Calculated properties

Bi₃Ga₅O₁₂ (#230)
functional: r2SCAN shifted to the HSE06 gap
long-wavelength limit of the optical refractive index n_∞: 2.18
electronic contribution to the dielectric constant: 4.75
refractive index at a wavelength of 589 nm: 2.25
V_d: 25
direct absorption edge (α = 1 μm⁻¹): 4.56 eV
calculated absorption threshold measured from the band-gap energy: 0.15 eV

RbPbBr2Cl (I4/mcm)
functional: r2SCAN shifted to the HSE06 gap + SOC
long-wavelength limit of the optical refractive index n_∞: 2.04
electronic contribution to the dielectric constant: 4.15
refractive index at a wavelength of 589 nm: 2.22
birefringence in the long-wavelength limit: 0.060
refractive-index anisotropy at 589 nm: 0.093
direct absorption edge (α = 1 μm⁻¹): 1.78 eV

CsTaS₃ (#62)
functional: r2SCAN+rVV10 shifted to the HSE06 gap
long-wavelength limit of the optical refractive index n_∞: 2.38
electronic contribution to the dielectric constant: 5.66
refractive index at a wavelength of 589 nm: 2.66
birefringence in the long-wavelength limit: 0.271
refractive-index anisotropy at 589 nm: 0.411
direct absorption edge (α = 1 μm⁻¹): 2.32 eV

MgZn₂CrN₄ (#31)
functional: r2SCAN shifted to the HSE06 gap
long-wavelength limit of the optical refractive index n_∞: 2.74
electronic contribution to the dielectric constant: 7.49
refractive index at a wavelength of 589 nm: 3.09
birefringence in the long-wavelength limit: 0.122
refractive-index anisotropy at 589 nm: 0.206
direct absorption edge (α = 1 μm⁻¹): 2.64 eV

RbBe₂(BO₃)F₂ (rubidium beryllium fluoroborate) (#155)
functional: r2SCAN shifted to the HSE06 gap
long-wavelength limit of the optical refractive index n_∞: 1.47
electronic contribution to the dielectric constant: 2.16
refractive index at a wavelength of 589 nm: 1.48
birefringence in the long-wavelength limit: 0.041
refractive-index anisotropy at 589 nm: 0.043
V_d: 100
experimental value: size of the birefringence 0.078 (at 400 nm)

NaSrLaF₆ (#143)
functional: r2SCAN shifted to the HSE06 gap
long-wavelength limit of the optical refractive index n_∞: 1.50
electronic contribution to the dielectric constant: 2.24
refractive index at a wavelength of 589 nm: 1.51
birefringence in the long-wavelength limit: 0.007
refractive-index anisotropy at 589 nm: 0.007
V_d: 100

pyrochlore gadolinium zirconate
functional: r2SCAN shifted to the HSE06 gap
long-wavelength limit of the optical refractive index n_∞: 2.05
electronic contribution to the dielectric constant: 4.19
refractive index at a wavelength of 589 nm: 2.08
V_d: 39
direct absorption edge (α = 1 μm⁻¹): 5.26 eV
calculated absorption threshold measured from the band-gap energy: 0.67 eV

K₂TcBr₂F₄ (#12)
functional: r2SCAN shifted to the HSE06 gap
long-wavelength limit of the optical refractive index n_∞: 1.69
electronic contribution to the dielectric constant: 2.86
refractive index at a wavelength of 589 nm: 1.73
birefringence in the long-wavelength limit: 0.264
refractive-index anisotropy at 589 nm: 0.305
V_d: 28

K2MoF5 (C2/c)
functional: r2SCAN+U shifted to the HSE06 gap
long-wavelength limit of the optical refractive index n_∞: 1.48
electronic contribution to the dielectric constant: 2.20
refractive index at a wavelength of 589 nm: 1.49
birefringence in the long-wavelength limit: 0.019
refractive-index anisotropy at 589 nm: 0.019
V_d: 59

Li₂TlSbCl₆ (#148)
functional: r2SCAN shifted to the HSE06 gap + SOC
long-wavelength limit of the optical refractive index n_∞: 1.95
electronic contribution to the dielectric constant: 3.80
refractive index at a wavelength of 589 nm: 2.04
birefringence in the long-wavelength limit: 0.022
refractive-index anisotropy at 589 nm: 0.031
V_d: 13

C₁₀H₁₀Br₂Cl₄CuN₂ (#15)
functional: r2SCAN+rVV10 shifted to the HSE06 gap
long-wavelength limit of the optical refractive index n_∞: 1.74
electronic contribution to the dielectric constant: 3.02
refractive index at a wavelength of 589 nm: 1.78
birefringence in the long-wavelength limit: 0.087
refractive-index anisotropy at 589 nm: 0.097
V_d: 23

Pr₃TaO₇ (#63)
functional: r2SCAN shifted to the HSE06 gap
long-wavelength limit of the optical refractive index n_∞: 2.05
electronic contribution to the dielectric constant: 4.19
refractive index at a wavelength of 589 nm: 2.09
birefringence in the long-wavelength limit: 0.024
refractive-index anisotropy at 589 nm: 0.027
V_d: 36

Rb2CdSiTe4 (I-42m)
functional: r2SCAN+rVV10 shifted to the HSE06 gap
long-wavelength limit of the optical refractive index n_∞: 2.47
electronic contribution to the dielectric constant: 6.10
refractive index at a wavelength of 589 nm: 2.71
birefringence in the long-wavelength limit: 0.246
refractive-index anisotropy at 589 nm: 0.308
direct absorption edge (α = 1 μm⁻¹): 2.53 eV

Hg₂InAlCl₄ (#8)
functional: r2SCAN+rVV10 shifted to the HSE06 gap
long-wavelength limit of the optical refractive index n_∞: 2.62
electronic contribution to the dielectric constant: 6.84
refractive index at a wavelength of 589 nm: 2.35
birefringence in the long-wavelength limit: 0.997
refractive-index anisotropy at 589 nm: 0.595
direct absorption edge (α = 1 μm⁻¹): 1.15 eV

HfAt2O7 (Cmcm)
functional: r2SCAN shifted to the HSE06 gap + SOC
long-wavelength limit of the optical refractive index n_∞: 2.28
electronic contribution to the dielectric constant: 5.18
refractive index at a wavelength of 589 nm: 2.42
birefringence in the long-wavelength limit: 0.467
refractive-index anisotropy at 589 nm: 0.626
V_d: 10

Li₂PbSnBr₆ (#146)
functional: r2SCAN shifted to the HSE06 gap + SOC
long-wavelength limit of the optical refractive index n_∞: 2.15
electronic contribution to the dielectric constant: 4.64
refractive index at a wavelength of 589 nm: 2.28
birefringence in the long-wavelength limit: 0.044
refractive-index anisotropy at 589 nm: 0.057
V_d: 12

PdPuI6 (C2/m)
functional: r2SCAN+rVV10 shifted to the HSE06 gap
long-wavelength limit of the optical refractive index n_∞: 3.05
electronic contribution to the dielectric constant: 9.33
refractive index at a wavelength of 589 nm: 2.50
birefringence in the long-wavelength limit: 0.944
refractive-index anisotropy at 589 nm: 1.871
direct absorption edge (α = 1 μm⁻¹): 0.85 eV

CuCo2(PO4)2 (P-1)
functional: r2SCAN+U shifted to the HSE06 gap
long-wavelength limit of the optical refractive index n_∞: 1.77
electronic contribution to the dielectric constant: 3.13
refractive index at a wavelength of 589 nm: 1.80
birefringence in the long-wavelength limit: 0.131
refractive-index anisotropy at 589 nm: 0.160
V_d: 30

Rb₂SiSe₄ (#12)
functional: r2SCAN+rVV10 shifted to the HSE06 gap
long-wavelength limit of the optical refractive index n_∞: 2.15
electronic contribution to the dielectric constant: 4.62
refractive index at a wavelength of 589 nm: 2.29
birefringence in the long-wavelength limit: 0.364
refractive-index anisotropy at 589 nm: 0.483
direct absorption edge (α = 1 μm⁻¹): 3.12 eV

KMnPuTe₃ (#11)
functional: r2SCAN+rVV10 shifted to the HSE06 gap
long-wavelength limit of the optical refractive index n_∞: 2.46
electronic contribution to the dielectric constant: 6.06
refractive index at a wavelength of 589 nm: 2.85
birefringence in the long-wavelength limit: 0.260
refractive-index anisotropy at 589 nm: 0.618
direct absorption edge (α = 1 μm⁻¹): 2.03 eV

Fe₃TiSb₂(PO₄)₆ (#1)
functional: r2SCAN+U shifted to the HSE06 gap
long-wavelength limit of the optical refractive index n_∞: 1.91
electronic contribution to the dielectric constant: 3.65
refractive index at a wavelength of 589 nm: 1.92
birefringence in the long-wavelength limit: 0.138
refractive-index anisotropy at 589 nm: 0.028
direct absorption edge (α = 1 μm⁻¹): 1.02 eV

NaAc₂TaS₆ (#148)
functional: r2SCAN+rVV10 shifted to the HSE06 gap
long-wavelength limit of the optical refractive index n_∞: 2.72
electronic contribution to the dielectric constant: 7.40
refractive index at a wavelength of 589 nm: 3.31
birefringence in the long-wavelength limit: 0.051
refractive-index anisotropy at 589 nm: 0.456
direct absorption edge (α = 1 μm⁻¹): 2.13 eV

TlBiP₂S₆ (#4)
functional: r2SCAN shifted to the HSE06 gap + SOC
long-wavelength limit of the optical refractive index n_∞: 2.72
electronic contribution to the dielectric constant: 7.40
refractive index at a wavelength of 589 nm: 3.19
birefringence in the long-wavelength limit: 0.153
refractive-index anisotropy at 589 nm: 0.279
direct absorption edge (α = 1 μm⁻¹): 2.13 eV

KCoSbF₆ (#143)
functional: r2SCAN+U shifted to the HSE06 gap
long-wavelength limit of the optical refractive index n_∞: 1.60
electronic contribution to the dielectric constant: 2.56
refractive index at a wavelength of 589 nm: 1.62
birefringence in the long-wavelength limit: 0.082
refractive-index anisotropy at 589 nm: 0.090
V_d: 42

Bi₂(SO₄)₃ (bismuth sulphate) (#15)
functional: r2SCAN shifted to the HSE06 gap + SOC
long-wavelength limit of the optical refractive index n_∞: 1.82
electronic contribution to the dielectric constant: 3.33
refractive index at a wavelength of 589 nm: 1.86
birefringence in the long-wavelength limit: 0.054
refractive-index anisotropy at 589 nm: 0.058
V_d: 31

Cs2RbPaO4 (P2/m)
functional: r2SCAN shifted to the HSE06 gap
long-wavelength limit of the optical refractive index n_∞: 1.84
electronic contribution to the dielectric constant: 3.38
refractive index at a wavelength of 589 nm: 1.87
birefringence in the long-wavelength limit: 0.087
refractive-index anisotropy at 589 nm: 0.093
V_d: 34

C₁₀H₁₂ClN₃O₃S (#9)
functional: r2SCAN+rVV10 shifted to the HSE06 gap
long-wavelength limit of the optical refractive index n_∞: 1.72
electronic contribution to the dielectric constant: 2.96
refractive index at a wavelength of 589 nm: 1.75
birefringence in the long-wavelength limit: 0.141
refractive-index anisotropy at 589 nm: 0.150
V_d: 29

RbTlInCl₃ (#12)
functional: r2SCAN+rVV10 shifted to the HSE06 gap
long-wavelength limit of the optical refractive index n_∞: 2.10
electronic contribution to the dielectric constant: 4.39
refractive index at a wavelength of 589 nm: 2.30
birefringence in the long-wavelength limit: 0.091
refractive-index anisotropy at 589 nm: 0.170
direct absorption edge (α = 1 μm⁻¹): 2.32 eV

C12H12CoN10O2 (P21/c)
functional: r2SCAN+rVV10 shifted to the HSE06 gap
long-wavelength limit of the optical refractive index n_∞: 1.76
electronic contribution to the dielectric constant: 3.09
refractive index at a wavelength of 589 nm: 1.79
birefringence in the long-wavelength limit: 0.418
refractive-index anisotropy at 589 nm: 0.456
V_d: 30

C₃₂H₂₈F₆N₈O₄Zn (#2)
functional: r2SCAN+rVV10 shifted to the HSE06 gap
long-wavelength limit of the optical refractive index n_∞: 1.68
electronic contribution to the dielectric constant: 2.84
refractive index at a wavelength of 589 nm: 1.71
birefringence in the long-wavelength limit: 0.083
refractive-index anisotropy at 589 nm: 0.093
V_d: 32

RbTlSe (#11)
functional: r2SCAN+rVV10 shifted to the HSE06 gap
long-wavelength limit of the optical refractive index n_∞: 2.39
electronic contribution to the dielectric constant: 5.71
refractive index at a wavelength of 589 nm: 2.70
birefringence in the long-wavelength limit: 0.045
refractive-index anisotropy at 589 nm: 0.161
direct absorption edge (α = 1 μm⁻¹): 2.25 eV

Rb₄CeTb₃S₈ (#166)
functional: r2SCAN+rVV10 shifted to the HSE06 gap
long-wavelength limit of the optical refractive index n_∞: 2.00
electronic contribution to the dielectric constant: 4.01
refractive index at a wavelength of 589 nm: 2.05
birefringence in the long-wavelength limit: 0.076
refractive-index anisotropy at 589 nm: 0.088
V_d: 26